formula & space group & case & experiment & method & remark & result \\
\hline
BaCaCr2O8 & P-3m1 & - & - & DFT (r2SCAN) & - & Bader volume averaged over Ba sites 24.3 Å3; Bader volume averaged over Ca sites 12.4 Å3; Bader volume averaged over Cr sites 7.2 Å3; Bader volume averaged over O sites 17.9 Å3 \\
C$_5$H$_8$BF$_3$N$_2$ & P2$_1$/m, no. 11 & - & - & r2SCAN+rVV10 & - & theoretical density 1.63 g/cm3 \\
Hf4CoGa & I422 & - & - & r2SCAN + spin-orbit coupling & - & μ₀M_spin 0.05 T \\
NaBa$_3$Nd$_3$Si$_6$O$_{20}$ & Ama2, no. 40 & - & - & DFT (r2SCAN) & - & bulk modulus B 92 GPa \\
half-Heusler LiZnAs & F-43m & electrons & - & HSE06 + spin-orbit coupling & - & peak relaxation-time-normalized power factor at 900 K with S at least 100 μV K⁻¹ in absolute value 44 ×10¹⁰ W/(m K² s) \\
Sr$_3$Ag$_5$ & R$\bar{3}$m, no. 166 & - & - & r2SCAN+rVV10, with faces that a learned potential relaxed and DFT didn't & - & nanoparticle formation energy ΔE$_f$ at a size of 5 nm, using slab models relaxed only with a machine-learned interatomic potential -0.086 eV/atom \\
CsRb$_2$KV$_2$O$_7$ & C2/m, no. 12 & - & - & r2SCAN shifted to the HSE06 gap & - & photon energy hν at the 1 per micron onset of direct absorption 5.14 eV; calculated onset–gap separation (E$_{onset}$ − E$_{gap}$) 0.08 eV; photon energy hν at the 10 per micron onset of direct absorption 5.28 eV; direct absorption coefficient at 589 nm 0.00 per μm; η$_{max}$ of an ideal 0.5 μm thick solar cell (direct transitions only) 0.0 % \\
AlSbO4 & P2/c & - & - & hybrid DFT (HSE06) & - & calculated minimum vertical gap between the valence and conduction bands 4.18 eV; calculated band gap with SOC 4.18 eV \\
Au2SnTe & P21/m & - & - & r2SCAN+rVV10 & - & heat of formation -0.04 eV/atom \\
Ge$_2$PtSe$_2$Te$_2$ & C2/m, no. 12 & nanosheet, 1-layer & - & rVV10 & - & energy of cleavage 0.44 J/m2 \\
Rb$_3$(B$_{12}$H$_{12}$)Br & R$\bar{3}$m, no. 166 & conduction electrons & - & HSE06 + spin-orbit coupling & - & largest ratio of power factor to scattering time at 300 K 2.7 ×10¹⁰ W/(m K² s); largest ratio of power factor to scattering time at 600 K 7.5 ×10¹⁰ W/(m K² s); largest ratio of power factor to scattering time at 900 K 14 ×10¹⁰ W/(m K² s) \\
Pd$_{15}$AuBi$_4$ & P4/mmm, no. 123 & - & - & DFT (r2SCAN) & - & CIELAB lightness L* 85; CIELAB a* 0.00; b* (CIELAB color) 2; CIELAB chroma C* 2 \\
HfTa$_3$C$_4$ & Pm$\bar{3}$m, no. 221 & - & - & rSCAN & - & mean atomic volume 11.4 Å^3/atom \\
Fe$_3$TeO$_8$ & P2, no. 3 & - & - & r2SCAN+U & - & vibrational free energy at 50 K 71 meV/atom; vibrational free energy at 100 K 70 meV/atom; vibrational free energy at 200 K 64 meV/atom; vibrational free energy at 298 K 50 meV/atom; vibrational free energy at 600 K -26 meV/atom; vibrational free energy at 1000 K -182 meV/atom \\
ThCl4 & I41/a & - & density 4.64 g/cm³ (tetragonal) & r2SCAN+rVV10 & - & shear modulus G 13.0 GPa; modulus of elasticity in tension 34.2 GPa; Poisson's ratio σ 0.32; theoretical density 4.71 g/cm3; B 28.5 GPa; elastic anisotropy index Aᵁ 4.6 \\
CaCr$_4$(PO$_4$)$_4$ & P1, no. 1 & - & - & r2SCAN+U shifted to the HSE06 gap & - & principal refractive index at 589 nm approximately along b* 1.79; n (λ = 589 nm, E at 14° to a) 1.82; refractive index n for 589 nm light polarised at 7° to the c axis 1.87 \\
tetragonal InGaAs$_2$(100) [zincblende (110)]/β-ThCl$_4$(101) heterojunction & - & - & - & r2SCAN+rVV10 with HSE06 band edges & - & valence band discontinuity ΔE$_v$ (positive if higher in the film) 3.01 eV; conduction band discontinuity ΔE$_c$ (positive if higher in the film) -1.51 eV \\
YAg$_2$Sb$_2$ & Cmcm, no. 63 & antimony-121 Mössbauer spectra & - & DFT (r2SCAN) & - & average isomer shift relative to InSb -0.19 mm/s \\
cadmium thiogallate (CdGa$_2$S$_4$) & - & - & refractive index 2.3 (single crystal, at 500 nm, in the basal plane), refractive index 2.3 (in the basal plane) & DFT (r2SCAN) & - & n (E ⊥ c) 2.317; n (E ∥ c) 2.312 \\
LaPd$_2$Ga$_3$ & P6/mmm, no. 191 & - & - & DFT (r2SCAN) & - & heat of formation -0.80 eV/atom \\
Sn$_2$TiS$_2$Se$_4$ & P$\bar{3}$m1, no. 164 & biaxially strained by +3% in the (0001) plane, cell otherwise fixed & - & rVV10 & - & ΔE vs. the undeformed cell 17.29 meV/atom; avg. in-plane stress (+ = tension) 3.498 GPa \\
YNbGa & P4/nmm, no. 129 & - & - & DFT (r2SCAN) & - & σ$_{abs}$/V for a small spherical nanoparticle in water at λ = 400–700 nm 16 μm²/μm³; σ$_{abs}$/V for a small spherical nanoparticle in water at λ = 700–1350 nm 4.7 μm²/μm³ \\
TaW$_2$Mo$_2$C$_5$ & P3m1, no. 156 & - & - & WC & doubtful: it includes the strain energy of another functional's geometry & heat of formation -0.27 eV/atom \\
ordered CuGa$_{0.5}$Al$_{0.5}$O$_2$ & P$\bar{3}$m1, no. 164 & at 4 GPa & - & PET-OMAD-S (machine-learned potential) & - & mean atomic volume 10.2 Å^3/atom \\